First-principles data

Calculations on the ZrSe2 monolayer/Ta (111) interface with r²SCAN+rVV10 (remark: the sheet didn't stay whole) yield a unrelaxed work of separation of 2.21 J/m², a spacing of 1.77 Å, a work function of the contact of 3.78 eV and a change of vacuum level on adding the sheet of 1.27 eV. Calculations on a neutral vacancy on the oxygen sublattice in aeschynite-type CaTa2O6 (8d (0.02, 0.54, 0.27), O-rich chemical potentials) with DFT-r2SCAN yield a unrelaxed formation energy of 6.62 eV and a change of net moment of 0.0 μB. Calculations on a (221) slab of tetragonal Ta4NiGa [#124] (NM calculation) with DFT-r2SCAN yield a surface energy of 2.86 J/m2. Calculations on monoclinic N [#15] (under uniaxial strain of -2% in the [001] direction) with HSE06+D3(BJ) yield a theoretical band gap of 9.53 eV. When N2 (Pa-3) is measured, the optical gap is 8.5 eV (film, 6 K, VUV absorption). Calculations on Sc3S4 [I-43d] with DFT-r2SCAN yield a density of 3.48 g/cm³, an energy above competing phases of 209 meV/atom, a cohesive energy of 5.41 eV/atom and a states at Fermi level of 0.70 per eV per atom. Calculations on trigonal Nb3Fe8Al [#156] (double counting: fixed, bands: pbesol, kelvin: 600) with PBEsol+DMFT at 600 K with a fixed double counting yield a magnetic ions' share of the states at the poorer edge of the gap by DMFT, taken as 0 if there is no gap or a wide band sets it of 0.00 % and a mean lasting moment of the Fe atoms by DMFT of 1.12 μB. Calculations on ZrIr3 in contact with AlSb (110) with DFT-r2SCAN yield an interface energy of 0.51 J/m². With r²SCAN with HSE06 band edges, we obtain for Ni in contact with BeTe (001) (remark: this method failed a lab check: a barrier's change between two contacts on one III–V crystal; this method failed a lab check: a barrier's change between two nitrides or other such compounds on Si or Ge) an electron barrier of 2.15 eV and a hole barrier of 0.259 eV. With DFT-HSE06, we obtain for an oxygen self-interstitial in triclinic La2Si2O7 [#1] a transition level above valence band (+2/+1) of 0.75 eV, a transition level below conduction band (+2/+1) of 5.41 eV, a transition level above valence band (+1/0) of 0.77 eV, a transition level below conduction band (+1/0) of 5.39 eV, a transition level above valence band (0/-2) of 2.96 eV and a transition level below conduction band (0/-2) of 3.20 eV. Calculations on triclinic Pt4Se5STe2 [#1] with r²SCAN+D3(BJ) yield a formation energy of -0.43 eV/atom. Calculations on monoclinic Ag2BeGeO4 [#7] with DFT-r2SCAN yield a bulk modulus of 125 GPa. Calculations on tetragonal V5Cr4Mn [#123] with DFT-r2SCAN yield a plasma frequency of 5.13 eV, a rms Fermi velocity of 4.01 ×10⁵ m/s, a resistivity times mean free path of 8.23 ×10⁻¹⁶ Ω m², a lowest plasma frequency of 4.03 eV, a highest plasma frequency of 5.61 eV and a resistivity times mean free path along best axis of 6.85 ×10⁻¹⁶ Ω m². With HSE12, we obtain for tetragonal YFeCd5 [#123] ((110) biaxial strain, ε = -1.6%) (remark: not the ground state) a density of states within about 0.4 eV of the Fermi level of 0.401 states/eV per atom and a largest spin moment on one atom of 3.181 μB. Calculations on trigonal Hf3Mn8Al [#156] with DFT-r2SCAN yield a field gradient Vzz (Al) of -0.94 ×10²¹ V/m², a field gradient's asymmetry (Al) of 0.98, a quadrupole coupling size (Al) of 3.33 MHz and a highest NQR line (Al) of 0.884 MHz. Calculations on TaFeRhPt [Pmmm] with DFT-r2SCAN yield a field gradient Vzz (Fe) of 3.97 ×10²¹ V/m² and a field gradient's asymmetry (Fe) of 0.36. With DFT-r2SCAN, we obtain for CaMgSb [I4/mmm] (-3% uniaxial strain along [001]) a volume of 26.2 Å³/atom.